DFT results

Co2Cu3Au3 [P2/m] | EAM (force field) | average volume per atom: 14 Å³ per atom
Au4HfSi [Cmmm] | HSE03 | average volume per atom: 18 Å³ per atom
VAgK2Se4 [Fddd] | PET-OMat-S (machine-learned potential) | average volume per atom: 30 Å³ per atom; vs experiment: volume = 28.67 Å³/atom (diffraction)
CoSr2C4 [P-1] | r²SCAN | average volume per atom: 16 Å³ per atom
BiTm2K3Te6 [C2/m] | r2SCAN+rVV10 | average volume per atom: 35 Å³ per atom
ordered ZnSe0.25S0.75 [Pmn2_1] | HSEsol | average volume per atom: 20 Å³ per atom
In4Ga2AlAs7 [C2], -1.6% biaxial strain in the (001) plane | r²SCAN | average volume per atom: 25 Å³ per atom
vanadium dioxyfluoride (VO2F) [C2] | r²SCAN | average volume per atom: 12 Å³ per atom
AuFeY2 [P4/mmm] | r²SCAN (remark: doubtful) | average volume per atom: 22 Å³ per atom
PdIr2Ge [Cmcm] | r²SCAN | average volume per atom: 16 Å³ per atom
TiMo3 [Fm-3m] | PBEsol | average volume per atom: 15 Å³ per atom
GaNiCe [P-62m] | r²SCAN | average volume per atom: 18 Å³ per atom